First-principles data

## vacancy-ordered double perovskite Rb2TiCl6 (Fm-3m)
PET-OMat-S (machine-learned potential) results
volume per atom: 29.9 Å^3/atom
measured: volume 27.13 Å³/atom (diffraction)

## Mn2Na2PaSe6 (C2/m, monoclinic)
r²SCAN+rVV10 results
volume per atom: 24.6 Å^3/atom

## MgSO4·5H2O (P-1)
r²SCAN+rVV10 results
volume per atom: 8.3 Å^3/atom

## AlCa (Cmcm, orthorhombic)
DFT (r2SCAN) results
volume per atom: 27.4 Å^3/atom

## KSe2Sm (R-3m, rhombohedral), at a pressure of 1.5 GPa
SCAN+rVV10 results
volume per atom: 28.8 Å^3/atom

## CrFe2Ni5 (I4/mmm, tetragonal)
DFT (r2SCAN) results
remark: doubtful: it relaxed to a cell whose proportions differ from the given one's by over 8%
volume per atom: 11.4 Å^3/atom

## ZrSe2 (Fd-3m)
DFT (LDA) results
volume per atom: 24.7 Å^3/atom

## cubic CaF3Rb
revPBE results
volume per atom: 19.3 Å^3/atom
measured: volume 17.56 Å³/atom (diffraction)